Computed values

Formula & Symmetry & Case & Theory & Mean atomic volume [Å³ per atom] & experimental value \\
\hline
PuSbCl6 & R-3 & - & r2SCAN+rVV10 & 28.2 & - \\
K2AuSb & Cmcm & - & r2SCAN+rVV10 & 32.9 & - \\
FeRh3Al2 & P4/mmm & - & r²SCAN & 13.3 & - \\
Pt2AsTe & P-6m2 & - & r²SCAN & 19.9 & - \\
RbMgScO3 & Cmcm & - & r²SCAN & 14.1 & - \\
Li3DyEr2S6 & C2/m & - & r²SCAN & 20.1 & - \\
CaAlSi & I41md & - & r²SCAN & 22.0 & - \\
V2CAs MAX phase & - & - & revPBE+D3 & 11.3 & - \\
CClN & Pmmn & at 4.5 GPa & PET-OMat-S+D3(BJ) (machine-learned potential) & 15.5 & CClN (Pmmn) at ambient pressure: volume = 21.63 Å³/atom (diffraction) \\
ZnMnTeO6 & P-31c & - & r²SCAN & 10.7 & - \\
copper (Cu) & Fm-3m & +1% biaxial strain in the (110) plane & PET-OMat-S (machine-learned potential) & 11.9 & unstrained Cu (Fm-3m): volume = 11.81 Å³/atom (diffraction) \\
Co2NiFe3 & C2/m & - & PBEsol & 10.9 & - \\